DFT results

PET-MAD-S 1.6 (machine-learned potential) gives Ge₄SiC [P3m1] (-3% (0001) biaxial strain) a volume of 17.5 A^3/atom.

r2SCAN predicts that CdLu₂S₄ thiospinel has a volume of 24.2 A^3/atom. When CdLu2S4 (Fd-3m) is measured, the volume is 23.41 Å³/atom (diffraction).

r2SCAN predicts that In₃Au₃Pd₂ [P-62m] has a volume of 18.4 A^3/atom.

r2SCAN predicts that MgCa₄Se₅ [R-3m] has a volume of 24.9 A^3/atom.

r2SCAN gives WMoCr2C4 [R-3m] (no spin) a volume of 9.4 A^3/atom.

r2SCAN gives Ru₅V₆Ta [Immm] a volume of 13.7 A^3/atom.

HSE06 predicts that AgScSe₂ [P2₁2₁2₁] has a volume of 22.4 A^3/atom.

PBEsol gives Sn₂In₅ [C2/m] a volume of 25.9 A^3/atom.

r2SCAN predicts that Cu₂Au₃ [P-3m1] (uniaxial [11-20] strain of +3.6%) has a volume of 16.4 A^3/atom.

r2SCAN+rVV10 predicts that MgPb₄SeS₄ [I4/m] has a volume of 25.2 A^3/atom.

r2SCAN+rVV10 gives RaBrCl [Pnma] a volume of 34.4 A^3/atom.

r2SCAN gives Mo12NiAl3 [Pmmm] a volume of 14.9 A^3/atom.